Calculated properties

Task: estimate the r²SCAN result for Mg₂Cd₂Te₃Se (space group C2, No. 5) (remark: signs depend on the cell's orientation).
Answer: d23 coefficient for second-harmonic generation 20.1 pm/V, d16 coefficient for second-harmonic generation -19.6 pm/V, d14 coefficient for second-harmonic generation 13.3 pm/V and d22 coefficient for second-harmonic generation 0.23 pm/V

Q: What does r2SCAN+SOC give for Mg₂RuGa (space group P6₃/mmc, No. 194) (remark: doubtful: it includes the strain energy of another functional's geometry)?
A: The formation enthalpy is -0.21 eV/atom.

Q: What does r2SCAN+rVV10 give for Ag₃Au₃Ge₁₀P₁₂ (space group R3m, No. 160)?
A: The K_0 is 81 GPa.

Q: What does HSE06 + spin-orbit coupling give for holes in GaAlF6 (space group R-3) (remark: The holes are so heavy that they may hop rather than move in bands, which the calculation assumes)?
A: The maximum PF/τ at 300 K is 22 ×10¹⁰ W/(m K² s), the maximum PF/τ at 600 K is 30 ×10¹⁰ W/(m K² s) and the maximum PF/τ at 900 K is 29 ×10¹⁰ W/(m K² s).

Task: estimate the LDA result for ZrPtPb (space group F-43m) (on the lattice of ZrPtSn).
Answer: computed E_g 0.90 eV

Q: What does r2SCAN+rVV10 give for amorphous Si54Ca35La11 oxynitride with 17% N (remark: a learned potential made the glass)?
A: The mass density (ρ) is 3.376 g/cm³, the Young's modulus of elasticity is 92.064 GPa, the cation coordination number (mean) is 5.144, the average nearest-neighbor bond length is 2.121 Å and the formation energy per atom (E_form) is -2.908 eV/atom.

Task: estimate the LDA result for MnCo₂Ga₄ (space group P4/mmm, No. 123).
Answer: near-Fermi-level density of states (DOS, window half-width ≈ 0.4 eV) 0.667 states/eV per atom, spin polarisation near the Fermi level -24.88 %, maximum local spin moment 1.453 μB, MAE (positive for easy axis) 0.005 meV per atom, magnetocrystalline anisotropy energy density (positive for an easy axis) 0.058 MJ/m³ and m_L (most magnetic element) 0.035 μB

Task: estimate the r²SCAN result for Gd₃Co₂Ge₄ (space group C2/m, No. 12).
Answer: K_0 94 GPa

Task: estimate the PBEsol result for DyVO4 (space group I41/amd).
Answer: formation enthalpy -3.00 eV/atom

Q: What does r²SCAN give for NbV₂Ru (space group Fm3̄m, No. 225) (remark: metallic, and in good metals electrons carry most of the heat)?
A: The bulk/shear modulus ratio is 2.45, the longitudinal sound velocity v_L is 6.41 km/s, the sound velocity v_T (shear mode) is 3.30 km/s, the Debye velocity is 3.69 km/s, the Debye temp. is 453 K and the minimum lattice thermal conductivity is 1.2 W m-1 K-1.

Q: What does r²SCAN give for Cu2CdSiSe4 (space group Pmn21)?
A: The Froehlich coupling parameter of the electron polaron is 0.245, the polaron binding energy E_pol (electron) is 5.9 meV, the electron effective mass including polaronic renormalisation is 0.12 m0, the Fröhlich coupling constant α for holes is 0.569, the polaron binding energy E_p (holes) is 14 meV and the effective LO phonon energy ħω_LO is 24 meV.

Q: What does PET-MAD-S 1.6 (machine-learned potential) give for ZrGa₂Al (space group P4/mmm, No. 123)?
A: The lowest optical phonon frequency at Γ (imaginary shown as negative) is 109.9 1/cm.

Q: What does r²SCAN give for CuAg4Au5 (space group P4/mmm)?
A: The DOS at the Fermi level is 0.26 per eV per atom.

Q: What does HSE06 give for Ga₄SbAs₃(110) surface (space group P4̄3m, No. 215) (outermost layer Ga₂As₂, subsurface Ga₂SbAs, from the bulk band edges)?
A: The CBM depth below vacuum is 4.23 eV.

Task: estimate the r²SCAN result for Pd₃GaSn (space group P2₁/m, No. 11).
Answer: Re ε_r at 633 nm wavelength -6.4 and ε_2 at 633 nm 17

Q: What does r²SCAN give for Bi₂FeGaO₆ (space group P1, No. 1)?
A: The maximum local moment m_max is 3.65 μB, the magnetization is 0.00 T and the E(lowest non-FM order) − E(FM) is -105 meV per magnetic atom.

As measured, MgTe (F-43m) has a band gap of 3.5 eV (quoted in the Experimental column of Table 1).
Task: estimate the r2SCAN+rVV10 result for magnesium telluride (space group P4/m, No. 83).
Answer: computed E_g 3.33 eV

Task: estimate the r²SCAN result for TiMnAu6 (space group P4/mmm).
Answer: near-Fermi-level density of states (DOS, window half-width ≈ 0.2 eV) 0.608 states/eV per atom, spin polarisation near the Fermi level 11.99 % and maximum local spin moment 4.360 μB

Q: What does revTPSS give for palladium disulfide (space group Pnnm, No. 58) (under biaxial strain of +2.4% in the (100) plane)?
A: The near-Fermi-level density of states (DOS, window half-width ≈ 0.2 eV) is 0.569 states/eV per atom.

Q: What does r²SCAN give for Ca₂Mg₂Zn (space group R3̄m, No. 166)?
A: The width of the hyperbolic region is 0.00 eV and the ⟨ε_2^inter⟩ (800–2500 nm) is 41.

Q: What does r²SCAN give for Ni₅RuPt₆ (space group Immm, No. 71)?
A: The plasma frequency is 4.43 eV, the root mean square (RMS) electron velocity on the Fermi surface is 3.31 ×10⁵ m/s, the electrical resistivity times electron MFP is 9.61 ×10⁻¹⁶ Ω m², the minimum plasma frequency is 4.25 eV, the maximum plasma frequency is 4.67 eV and the resistivity × MFP along the best axis is 9.05 ×10⁻¹⁶ Ω m².

Q: What does r²SCAN give for TaNi2 (space group I4/mmm)?
A: The formation enthalpy is -0.32 eV/atom.

Q: What does r2SCAN+rVV10 give for C₂₄H₃₈Cu₄I₆N₄O₄ (space group P1̄, No. 2)?
A: The minimum nitrogen–hydrogen bond distance d_min is 1.03 Å, the minimum hydrogen–carbon bond distance d_min is 1.08 Å, the minimum nitrogen–carbon bond distance d_min is 1.35 Å, the nearest-neighbour C–C distance is 1.38 Å, the minimum carbon–oxygen bond distance d_min is 1.42 Å and the minimum nitrogen–copper bond distance d_min is 1.96 Å.

Q: What does r2SCAN+rVV10 give for Ag2AuSiTe4 (space group I-42m)?
A: The avg. Bader charge (Ag) is 0.12 e, the avg. Bader charge (Au) is -0.22 e, the avg. Bader charge (Si) is 0.81 e and the avg. Bader charge (Te) is -0.21 e.

Q: What does r²SCAN give for cubic yttrium oxyfluoride (space group F4̄3m, No. 216) (temp. 300 K)?
A: The phonon frequency below which 50% of the heat is carried for a grain size of 100 nm is 148 1/cm and the phonon frequency below which 90% of the heat is carried for a grain size of 100 nm is 328 1/cm.

Q: What does r2SCAN+U+rVV10 give for NaAgMnCl₆ (space group C2, No. 5)?
A: The hole effective mass along [010] is 3.1 m0.

Task: estimate the r2SCAN with HSE06 band edges result for substitutional Mn on the Y site in cubic yttrium oxide (on the 8a site, fractional coordinates 0, 0, 0).
Answer: transition level ε(1+/0) measured from the VBM 2.47 eV, transition level ε(1+/0) measured down from the CBM 3.19 eV, transition level ε(0/1−) measured from the VBM 3.06 eV and transition level ε(0/1−) measured down from the CBM 2.60 eV

Q: What does r²SCAN give for BaCaPtO₃ (space group C2/m, No. 12)?
A: The average Bader volume of Ba is 22.6 Å3, the average Bader volume of Ca is 12.0 Å3, the average Bader volume of Pt is 17.9 Å3 and the average Bader volume of O is 13.4 Å3.

Q: What does r²SCAN give for PbB₅O₇F₃ (space group Cmc2₁, No. 36) (temp. 300 K)?
A: The median phonon group velocity (heat-carrying modes, κ_max direction) is 1.9 km/s.

Q: What does r2SCAN+U ΔSCF, scaled to measurement give for Rb₂SrBr₄ (space group Cmce, No. 64) (remark: in a strongly distorted host)?
A: The estimated energy of the first Ce³⁺ 4f–5d absorption band is 3.46 eV.

Task: estimate the phonons alone in r2SCAN, at 300 K result for Tm2Zn17 (space group R-3m).
Answer: r2SCAN electron mean free path at 300 K 11.7 nm

Q: What does r2SCAN+rVV10 with HSE06 band edges give for a CZTSe (100)/zinc germanium arsenide (100) heterostructure?
A: The VBO (Cu₂ZnSnSe₄ relative to ZnGeAs₂) is -0.214 eV and the CBO (Cu₂ZnSnSe₄ relative to ZnGeAs₂) is -0.472 eV.